SrPtAl2Si in I4mm / PET-OMAD-S (machine-learned potential) / volume 19 A^3/atom
Sn3Pb3S2Se4 in C2, (010) in-plane biaxial strain of +1% / DFT (r2SCAN) / volume 28 A^3/atom
Fe4O3F5 in Cm / r²SCAN+U / volume 11 A^3/atom
PbWO4 in I41/amd / vdW-DF2 / volume 19 A^3/atom [measured: PbWO4 (I41/a): volume 14.91 Å³/atom (diffraction)]
ordered SrS0.5Se0.5 in P4/mmm / optB86b-vdW / volume 29 A^3/atom
Sc5Mn in C2/m / DFT (r2SCAN) / volume 23 A^3/atom
C2H6N8O3 in P-1 / r²SCAN+rVV10 / volume 9 A^3/atom [measured: volume 9.79 Å³/atom (173 K, diffraction)]
AuCu2SbS4 in I-42m, uniaxial strain ε = -2% along [001] / hybrid DFT (HSE06) / volume 21 A^3/atom